{"formula": "antifluorite magnesium germanide", "sg": "Fm-3m", "xc": "SCAN", "lowest optical phonon at the zone centre (negative if imaginary) [cm⁻¹]": 218.9}
{"formula": "BeLiN", "sg": "Pnma", "xc": "DFT-r2SCAN", "net moment [μB per atom]": 0.00}
{"formula": "Cd2BaP2", "sg": "P-3m1", "xc": "DFT (LDA)", "volume [Å³ per atom]": 24.0}
{"formula": "calcite-type sodium nitrate", "case": "P = 7.5 GPa", "xc": "DFT-PBEsol", "remark": "without LO-TO splitting", "top optical phonon [cm⁻¹]": 1465, "experiment": "NaNO3 (R-3c): highest zone-centre phonon = 1384 cm⁻¹ (powder, film, micro-Raman)"}